Simulation summary

Ca-Ir-Ga compound Ca2IrGa3 (P6_3/mmc) by r2SCAN => energy above hull (E_hull) 0.0 meV atom⁻¹, crystal binding energy relative to isolated atoms 3.99 eV/atom, Fermi-level density of states 0.39 per eV per atom, γ_bare 5.46 mJ/(mol K²), theoretical density 7.07 g/cc, ΔEf with SOC -0.684 eV/atom
La-Co-Ir compound La8Co3Ir (Cm) by r2SCAN => energy above hull (E_hull) 146 meV atom⁻¹, crystal binding energy relative to isolated atoms 4.47 eV/atom, Fermi-level density of states 0.71 per eV per atom, γ_bare 20.2 mJ/(mol K²), theoretical density 6.09 g/cc, ΔEf with SOC -0.066 eV/atom
3R-zirconium dichloride (ZrCl2) (R3m) by r²SCAN+rVV10 => lattice vibrational entropy at 50 K 4.8 J/(mol K), lattice vibrational entropy at 100 K 20.7 J/(mol K), lattice vibrational entropy at 200 K 54.9 J/(mol K), lattice vibrational entropy at 298 K 80.7 J/(mol K), lattice vibrational entropy at 600 K 130.2 J/(mol K), lattice vibrational entropy at 1000 K 168.0 J/(mol K); vs measured: standard entropy = 110 J/(mol K) (trigonal, 298 K)
Nb-Al-Sn compound Nb12Al3Sn (Pmmm) by r2SCAN => energy above hull (E_hull) 28 meV atom⁻¹, crystal binding energy relative to isolated atoms 5.93 eV/atom, Fermi-level density of states 1.32 per eV per atom, γ_bare 49.8 mJ/(mol K²), theoretical density 7.69 g/cc, ΔEf with SOC -0.226 eV/atom
antiperovskite InLa3O by r²SCAN+rVV10 => energy above hull (E_hull) 0.0 meV atom⁻¹, crystal binding energy relative to isolated atoms 5.26 eV/atom, Fermi-level density of states 0.52 per eV per atom, γ_bare 6.10 mJ/(mol K²), theoretical density 7.01 g/cc
YPu3N4 (yttrium plutonium nitride) (Cmmm) by r2SCAN => energy above hull (E_hull) 0.0 meV atom⁻¹, crystal binding energy relative to isolated atoms 5.80 eV/atom, Fermi-level density of states 0.45 per eV per atom, γ_bare 8.56 mJ/(mol K²), theoretical density 12.04 g/cc, ΔEf with SOC -1.693 eV/atom
MnRhO4 (manganese rhodium oxide) (Cmmm) by r²SCAN+U => energy above hull (E_hull) 35 meV atom⁻¹, Fermi-level density of states 0.30 per eV per atom, γ_bare 4.20 mJ/(mol K²), theoretical density 6.21 g/cc
B2 nickel monoaluminide (NiAl) by PET-OMAD-S (machine-learned potential) => mean coefficient of linear thermal expansion at T = 300 K 14.06 ×10⁻⁶ K⁻¹, average Grüneisen parameter at 300 K 2.074, Cp at 300 K 45.90 J/(mol K), entropy at 298.15 K 52.90 J/(mol K); vs measured: linear thermal expansion coefficient = 15.1 10⁻⁶/K (B2 (CsCl type)), heat capacity = 10.984 cal/(mol K) (298 K), standard entropy = 54.1 J/(mol K) (cubic, 298 K)
zinc-blende ZnS (F-43m) by first-order quasi-harmonic phonons in HSE06 (with r²SCAN's k-mesh correction) => mean linear thermal expansivity αV/3 at 300 K from HSE06 7.2 ×10⁻⁶ K⁻¹, mean linear thermal expansion coefficient from 300 to 1000 K calculated with HSE06 8.1 ×10⁻⁶ K⁻¹, mode-averaged Gruneisen parameter ⟨γ⟩ from HSE06 at T = 300 K 0.85, isochoric temperature derivative of pressure at 300 K from the HSE06 hybrid functional 1.59 MPa/K, HSE06-calculated bulk modulus in the Reuss approximation at T = 300 K 72.8 GPa, isobaric molar heat capacity at 300 K using the HSE06 hybrid functional 45.4 J/(mol K); vs measured: linear thermal expansion coefficient = 6.6 10⁻⁶/K (zinc blende, 298 K), Grüneisen parameter = -0.14 (zincblende, low-temperature limit, from thermal expansion), bulk modulus = 77.6 GPa (zincblende), heat capacity = 45.76 J/(mol K) (298.15 K, evaluated compilation)
Ru3ZrSi2 (ruthenium zirconium silicide) (P-3m1) by PET-OMAD-S (machine-learned potential) => mean coefficient of linear thermal expansion at T = 300 K 7.575 ×10⁻⁶ K⁻¹, average Grüneisen parameter at 300 K 1.992, Cp at 300 K 136.74 J/(mol K), entropy at 298.15 K 155.16 J/(mol K)
PrPdSb (praseodymium palladium antimonide) (P6_3/mmc) by r2SCAN (remark: 4f levels left out) => energy above hull (E_hull) 16 meV atom⁻¹, Fermi-level density of states 0.33 per eV per atom, γ_bare 2.37 mJ/(mol K²), theoretical density 8.22 g/cc, ΔEf with SOC -1.187 eV/atom
CuSnP (P-3m1) by PET-MAD, harmonic, at constant volume, on a structure that the potential relaxed and DFT didn't => constant-volume heat capacity CV at 298 K (MLIP, harmonic approximation) 70.8 J/(mol K)
Rb3SeS4 (C2/m) by r²SCAN+rVV10 => energy above hull (E_hull) 107 meV atom⁻¹, crystal binding energy relative to isolated atoms 3.00 eV/atom, Fermi-level density of states 0.33 per eV per atom, γ_bare 6.24 mJ/(mol K²), theoretical density 2.99 g/cc
Ba2BrCuO2 (R-3m) by r²SCAN+rVV10 => molar heat capacity at constant volume at 50 K 57.6 J/(mol K), molar heat capacity at constant volume at 100 K 93.6 J/(mol K), molar heat capacity at constant volume at 200 K 122.4 J/(mol K), molar heat capacity at constant volume at 298 K 134.4 J/(mol K), molar heat capacity at constant volume at 600 K 145.2 J/(mol K), molar heat capacity at constant volume at 1000 K 148.2 J/(mol K)
Ir3Te8 (R-3) by PET-OMAD-S (machine-learned potential) => lowest Γ-point phonon frequency excluding acoustic modes (imaginary reported as negative) 67.38 cm⁻¹, mean coefficient of linear thermal expansion at T = 300 K 8.664 ×10⁻⁶ K⁻¹, average Grüneisen parameter at 300 K 1.253, Cp at 300 K 267.2 J/(mol K), entropy at 298.15 K 428.1 J/(mol K)
V-Sn compound VSn (P6/mmm) by PBEsol+DMFT => electronic specific heat coefficient 7.540 mJ/(mol K²)